Simulation summary

compound & symmetry & system & method & remark & result & expt. \\
\hline
Y7Ir2Te2 & Imm2 & - & r2SCAN meta-GGA & - & avg. Bader charge (Y) 1.38 e; avg. Bader charge (Ir) -3.17 e; avg. Bader charge (Te) -1.65 e & - \\
Ti4PdAg & P4/mmm & - & r2SCAN meta-GGA & - & shortest Ti–Pd bond length 2.78 angstrom; NN Ti–Ti separation 2.80 angstrom; shortest Ti–Ag bond length 2.91 angstrom & - \\
tetragonal Zr$_5$FeSb$_2$ & I4/mcm, No. 140 & - & r2SCAN meta-GGA & - & D(E$_F$) 0.81 per eV per atom & - \\
ZrTe4 & P4/mcc & - & PBEsol + SOC & - & Eliashberg coupling constant λ 0.28; proportion of the total e-ph coupling strength λ carried by the three lowest-lying branches 26 %; superconducting transition temperature 0.00 K; T$_c$ (anisotropic) 0.00 K; renormalized Sommerfeld coefficient γ$_0$(1 + λ$_{ep}$) 4.6 mJ/(K² mol of formula units); total DOS at the Fermi level (both spins) 0.31 per eV per atom & - \\
monoclinic BiPaTe$_4$ & P2/m, No. 10 & - & r2SCAN+rVV10 & - & shortest Pa–Te bond length 2.97 angstrom; shortest Bi–Te bond length 3.13 angstrom & - \\
tetragonal Ba$_4$SbTe$_2$ & I4$_1$/amd, No. 141 & - & r2SCAN+rVV10 & - & avg. Bader charge (Ba) 1.26 e; avg. Bader charge (Sb) -2.08 e; avg. Bader charge (Te) -1.49 e & - \\
monoclinic Y$_2$Cu$_7$In$_3$ & P2/m, No. 10 & - & r2SCAN meta-GGA & - & 450 nm reflectance 48 %; 550 nm reflectance 44 %; 633 nm reflectance 57 %; 650 nm reflectance 59 % & - \\
alpha-GaN & - & C–F complex (C$_{Ga}$–F$_{i}$) & HSE06 hybrid DFT & C_Ga–F_i(+2) can rearrange into a lower defect; C_Ga–F_i can rearrange into a lower defect & magnetic moment (q = +2) 0 Bohr magnetons & - \\
Cs2GaAlSe4 & C2 & - & HSE06 hybrid DFT & - & theoretical VBM–CBM gap 3.55 eV & - \\
delta-Y$_2$S$_3$ & P2$_1$/m, No. 11 & (1 0 $\bar{2}$)-oriented surface, terminated by S over S and 2 S & r2SCAN meta-GGA & - & Δz of surface S (positive away from the slab center) -0.34 angstrom & - \\
GaRuF6 & R-3 & (10-14) surface, ending in F over F and GaRuF2 & r2SCAN meta-GGA & - & Δz of surface F (positive away from the slab center) 0.26 angstrom & - \\
tetragonal CaAgRhF$_6$ & P4$_2$nm, No. 102 & - & HSE06 hybrid DFT & - & ion-clamped dielectric constant 2.54; RI 1.59; Δn 0.024; electronic zero-frequency reflectivity R(0) 0.052; electronic contribution to the polarizability 10.8 Å³ per formula unit & - \\
tetragonal La$_2$CoGa$_8$ & P4/mmm, No. 123 & uniaxial [100] strain of +1% & DFT-LDA & - & theoretical VBM–CBM gap 0.00 eV & - \\
cubic BN & F$\bar{4}$3m, No. 216 & +1.5% shear deformation between [110] and [001] & DFT-LDA & - & theoretical VBM–CBM gap 4.42 eV & unstrained BN (zinc blende, F-43m): band gap 6.2 eV (soft x-ray emission spectroscopy) \\
trigonal LaZrNbO$_6$ & P$\bar{3}$1c, No. 163 & - & WC & doubtful: it includes the strain energy of another functional's geometry & ΔE$_f$ -3.26 eV per atom & - \\
orthorhombic Al$_4$SnO$_7$ & Pmn2$_1$, No. 31 & Si-for-Al substitution (Si$_{Al}$), on the 4b lattice site at 0.12, 0.17, 0 & DD-RSH-CAM & - & transition level ε(+1/0) measured from the VBM 4.82 eV; transition level ε(+1/0) measured down from the CBM 1.40 eV & - \\